* LaCuSb2 (space group P4/nmm): r²SCAN with the coupling to phonons linear specific heat coefficient at the r2SCAN level 5.78 mJ/(mol K²); vs observed: Sommerfeld coefficient 4.64 mJ/(mol K²) (by relaxation calorimetry, on a single crystal)
* rock-salt TaC: r²SCAN with the coupling to phonons linear specific heat coefficient at the r2SCAN level 2.75 mJ/(mol K²); vs observed: Sommerfeld coefficient 3.2 mJ/(mol K²) (B1, low-temperature specific heat)
* kotulskite (PdTe): r²SCAN with the coupling to phonons linear specific heat coefficient at the r2SCAN level 6.22 mJ/(mol K²); vs observed: Sommerfeld coefficient 6.3 mJ/(mol K²) (below 10 K, from the heat capacity, on a polycrystal)
* MoRe (space group P4_2/mmc): r²SCAN with the coupling to phonons linear specific heat coefficient at the r2SCAN level 10.05 mJ/(mol K²); vs observed: Mo0.5Re0.5 (alloy): Sommerfeld coefficient 4.4 mJ/(mol K²)
* IrTe2 (space group P-3m1): r²SCAN with the coupling to phonons linear specific heat coefficient at the r2SCAN level 8.32 mJ/(mol K²); vs observed: IrTe2 (C2/m): Sommerfeld coefficient 1.8 mJ/(mol K²) (at low temperatures, from the heat capacity, on a polycrystal)